Computed values

compound & symmetry & system & method & calculated energy gap [eV] & expt. \\
\hline
pyrite-type MgO$_2$ & - & -1% (001) biaxial strain & r²SCAN & 4.71 & MgO2 (Pa-3): optical gap = 4.41 eV (nanostructure, UV-Vis absorption) \\
Al$_4$Cu$_5$ & I4/mmm & -1% uniaxial deformation along [100] & LDA & 0.00 & - \\
Fe2GeO4 & Fd-3m & - & PBE & 0.00 & optical gap = 2.3 eV (spinel, single crystal, approximate, optical absorption edge) \\
YbLaS$_3$ & Cmcm & - & HSE06 & 1.65 & YbLaS3 (Pnma): band gap = 1.6 eV (diffuse reflectance) \\
CdBr & R-3m & - & HSE06 & 2.35 & - \\
PbPdTi & F$\bar{4}$3m & - & HSE06 & 0.59 & - \\
NaAg$_2$AsSe$_4$ & I$\bar{4}$ & lattice parameters set to Ag$_2$CuAsSe$_4$ values & HSEsol & 1.36 & - \\
Cs$_3$FrBr$_4$ & Cmmm & -1.5% (010) biaxial strain & HSE06 & 5.37 & - \\
UK$_2$RbTe$_4$ & P2/m & - & HSE06 & 0.91 & - \\
Pb$_2$Ba & P6/mmm & - & HSE06 & 0.00 & - \\
ZrCoGa & P-62m & (10-10) surface, 7.9 Å film & PBEsol & 0.00 & - \\
MgCa$_2$Se$_3$ & P$\bar{3}$m1 & lattice parameters set to Ca$_2$MgS$_3$ values & evGW0@r2SCAN & 3.60 & - \\
SnInSb(11$\bar{2}$0) & R3m & 8.5-Å-thick slab & HSE06 & 0.00 & - \\
Ti$_2$CdO$_5$ & Cmcm & - & HSE06 & 4.28 & - \\
Cd4Hg2STe5 & P3m1 & -1% biaxial strain in the (0001) plane & HSE06 & 0.36 & - \\
Ba2CaBi2 & P-3m1 & - & HSE06 & 0.44 & - \\
Ag2 Mg1 Si1 Te4 & #121 & - & HSE06 & 1.39 & - \\
Ta3Mo4 & R-3m & - & r²SCAN & 0.00 & - \\
GaSiS$_3$ & P$\bar{3}$1m & - & HSE06 & 2.22 & - \\
GdCeS$_2$ & R$\bar{3}$m & - & r²SCAN & 0.00 & - \\
ZrMn$_2$Ge$_4$O$_{12}$ & P4/nbm & - & HSE06 & 3.39 & - \\
PtPd$_3$La$_2$Sb$_4$ & P$\bar{4}$m2 & - & HSE06 & 0.00 & - \\
MgMn6Sn6 & P6/mmm & - & r²SCAN & 0.00 & - \\
OsBa$_2$LiN$_4$ & P2$_1$/m & - & HSE06 & 0.47 & - \\